N-type carriers in lanthanum yttrium nitride (LaY$_{2}$N$_{3}$) (space group No. 12) was studied in HSE06 + SOC, where its S at carrier concentration 1e+18 cm⁻³ and T = 300 K equals -445 uV/K, its S at carrier concentration 1e+19 cm⁻³ and T = 300 K equals -253 uV/K, its S at carrier concentration 1e+20 cm⁻³ and T = 300 K equals -93 uV/K and its S at carrier concentration 1e+21 cm⁻³ and T = 300 K equals -22 uV/K.
hafnium aluminum carbide (HfAlC$_{2}$) (space group No. 123) (+1.2% uniaxial strain along [001]) was studied in PET-MAD-S 1.6 (machine-learned potential), where its lowest optical-branch frequency at the BZ center (negative for an imaginary mode) equals 229.4 1/cm.
Within r2SCAN+U+rVV10, potassium thallium tungsten chloride (KTl$_{2}$WCl$_{8}$) (space group No. 10) is found to have an electric field gradient V$_{zz}$ at W of 12.6 ×10²¹ V/m² and an EFG asymmetry (W) of 0.07.
Fe2Te3S (space group Pm) was studied in r²SCAN, where its magnetic moment equals 0.04 μB per atom.
Ho2Pd2Pb (space group P4/mbm) was studied in r²SCAN, where its ε$_{2}$ at 0.5 eV excluding the intraband (Drude) term equals 48, its ε$_{2}$ at 0.75 eV excluding the intraband (Drude) term equals 45, its ε$_{2}$ at 1 eV excluding the intraband (Drude) term equals 41, its ε$_{2}$ at 1.25 eV excluding the intraband (Drude) term equals 24, its ε$_{2}$ at 1.5 eV excluding the intraband (Drude) term equals 18 and its ε$_{2}$ at 2 eV excluding the intraband (Drude) term equals 18.
Within r²SCAN, RhZnGe (space group I4/mmm) is found to have an ε$_{1}$ at 633 nm of 10 and an imaginary part of the dielectric function at 633 nm of 21.
Within r²SCAN, Ca$_{2}$Pt$_{2}$Ga intermetallic (space group No. 71) is found to have a bulk resistivity times mean free path along the axis where the product is largest of 29.7 ×10⁻¹⁶ Ω m².
Within r²SCAN, SrRh2SnAs (space group P4/nmm) is found to have an average Bader charge of Sr of 1.40 e, an average Bader charge of Rh of -0.67 e, an average Bader charge of Sn of 0.28 e and an average Bader charge of As of -0.34 e.
calcium silicide (CaSi$_{3}$) (space group No. 139) was studied in r²SCAN, where its room-temperature resistivity equals 28.0 μΩ cm.
ordered W$_{0.875}$Mo$_{0.125}$ (space group No. 229) (at 600 K) was studied in r²SCAN (remark: metallic, and in good metals electrons carry most of the heat; by r2SCAN, their part is 140 W/(m K) at 300 K; the lattice part leaves out scattering by electrons, so may be too high), where its phonon thermal conductivity equals 32 W/mK, its monoisotopic lattice thermal conductivity equals 34 W/mK, its lattice thermal conductivity including grain-boundary scattering (100 nm grains) equals 19 W/mK, its lattice heat diffusivity equals 12 mm²/s, its volumetric heat capacity at constant volume equals 2.57 MJ/(m³ K) and its heat-capacity-weighted relative anharmonic linewidth (% of phonon frequency) equals 0.20.
indium tin selenide (InSnSe$_{2}$) (space group No. 107) was studied in r2SCAN+rVV10, where its intraband plasma frequency equals 3.86 eV, its RMS Fermi velocity equals 7.27 ×10⁵ m/s, its ρ$_{0λ}$ product equals 24.8 ×10⁻¹⁶ Ω m², its minimum plasma energy ħω_p equals 2.97 eV, its maximum Drude plasma frequency equals 4.24 eV and its ρλ product along the best axis equals 20.8 ×10⁻¹⁶ Ω m².
Within r²SCAN, the (100) surface of LaRhPdSn2 (space group P21/m) is found to have a work function φ of 4.11 eV.
Within optPBE-vdW, C$_{7}$H$_{7}$BrN$_{2}$S (space group No. 2) (at 3 GPa) is found to have a volume of 10.3 Å^3/atom. In experiments on C7H7BrN2S (P-1) at ambient pressure, the volume is 11.90 Å³/atom (100 K, diffraction).
TiW intermetallic (space group No. 227) was studied in r²SCAN, where its ε$_{2}$ at 3 eV excluding the intraband (Drude) term equals 16 and its ε$_{2}$ at 5 eV excluding the intraband (Drude) term equals 20.
The (001) surface plane of Ag$_{2}$Cu(NO$_{3}$)$_{4}$ (space group No. 2) (terminated by O (out of NO) over O (out of NO), a half layer of O, N (out of NO), N, 2 O, Ag, Cu, Ag, 2 O, N, NO, 4 O, NO, O, NO and O, from the bulk band edges) was studied in HSE, where its CBM depth below vacuum equals 5.31 eV.
Within r2SCAN + SOC, n-type carriers in LiHC$_{2}$O$_{2}$ (space group No. 2) is found to have a S at carrier concentration 1e+18 cm⁻³ and T = 600 K of -791 uV/K, a S at carrier concentration 1e+19 cm⁻³ and T = 600 K of -593 uV/K, a S at carrier concentration 1e+20 cm⁻³ and T = 600 K of -395 uV/K and a S at carrier concentration 1e+21 cm⁻³ and T = 600 K of -199 uV/K.